Calculated properties

r²SCAN predicts that IrRhAg2 (space group P3m1, no. 156) has a cell volume per atom of 15 Å³ per atom.
As measured, LiMnCrF6 (phase not stated) has a saturation moment per atom of 0.456 μB (4.2 K). GGA-PBE gives LiMnCrF6 (space group P2/c, no. 13) a net magnetization of 0.9 Bohr magnetons per atom.
PET-OMat, quasi-harmonic to first order, on a structure that the potential relaxed and DFT didn't predicts that Cd4CoI10 (space group I-4) has an orientationally averaged coefficient of linear thermal expansion α at 300 K from a machine-learned interatomic potential of 27.2 ppm/K, a thermodynamic Grüneisen parameter at 300 K computed with a machine-learned interatomic potential of 0.24, an αV KT (300 K, ML potential) of 0.14 MPa/K, an axial thermal expansivity along a at T = 300 K using a machine-learned force field of 23.7 ppm/K, a linear thermal expansion coefficient along the b axis at 300 K from a machine-learned potential of 23.7 ppm/K and a coefficient of linear thermal expansion parallel to c at 300 K (machine learning force field) of 34.2 ppm/K.
r2SCAN+D3(BJ)+SOC predicts that VNb2CN2 (space group I4/mmm) (on the lattice of ZrNb2CN2) has a density of states within about 0.2 eV of the Fermi energy of 0.551 states/eV per atom.
Experimentally, BaAgBi (P63/mmc) has a volume of 32.39 Å³/atom (diffraction). r2SCAN+rVV10 gives BaAgBi (space group P6_3/mmc, no. 194) a cell volume per atom of 33 Å³ per atom.
r²SCAN gives Cs2Nb3Sn5Br (space group P-3m1) (remark: the magnetic order is undecided) a net magnetization of 0.0 Bohr magnetons per atom.
In the lab, unstrained AlP (zincblende, F-43m) shows a smallest direct gap of 3.62 eV (298 K). PBE+D3 predicts that zinc-blende AlP (space group F-43m) (-1.2% biaxial strain in the (001) plane) has a theoretical minimum vertical band gap of 3.452 eV.
r2SCAN, for the best-conducting or the mean polarisation gives Li2PbBi (space group Fm-3m, no. 225) an Epl of the lowest plasmon mode (best-conducting or average polarization) of 3.94 eV.
r²SCAN predicts that Na2ErI4F (space group Immm, no. 71) (remark: 4f levels left out) has a theoretical minimum direct energy gap of 3.72 eV.
r²SCAN gives Nb2CuBe2 (space group P4/mbm, no. 127) an E_f of -0.1 eV atom⁻¹.
GGA-PBE predicts that Dy2MgSn2 (space group P4/mbm, no. 127) has a crystal density of 7.36 g cm⁻³, an energy above the lowest-energy combination of other phases of 14 meV/atom and a DOS at the Fermi level of 0.37 per eV per atom.
BLYP gives RuMo3N4 (space group P6_3mc, no. 186) (at 5 GPa) a density of states within about 0.4 eV of the Fermi energy of 0.364 states/eV per atom.
r²SCAN gives Cu3FeSnS5 (space group Cm, no. 8) a theoretical band-gap energy of 0.1 eV.
r²SCAN predicts that CaHfSiO5 (space group C2/c) has a self-trapping energy of the hole polaron of 1.29 eV and a depth of the in-gap state of the self-trapped hole of 2.95 eV.
GGA-PBEsol gives Ge2Si (space group I41/amd) a frequency of the lowest Γ-point optical mode (negative values denote imaginary frequencies) of 80.45 1/cm, a Tr(κL)/3 at 300 K of 49.20 W/(m K) and a κL perpendicular to c at 300 K of 55.14 W/(m K).
r2SCAN+rVV10 gives half-Heusler ThPtSn a cell volume per atom of 26 Å³ per atom.